Computed values

1. Heusler Co2TiSn (space group Fm-3m): BLYP μ_spin(Co) 1.07 μ_B, μ_spin(Ti) 0.05 μ_B; vs measured: ordered moment 1.03 μB (for Co, Moment per Co)
2. cubic cobalt diselenide (space group No. 205): r²SCAN+D4 μ_spin(Co) 1.09 μ_B
3. spinel tricobalt tetraoxide: HSE06+D3 (remark: D3 may have made this false) μ_spin(Co) 2.46 μ_B; vs measured: ordered moment 3.26 μB (spinel, powder, for Co, 4.2 K, neutron diffraction)
4. dicobalt silicide (space group No. 62): optB88-vdW μ_spin(Co) 0.39 μ_B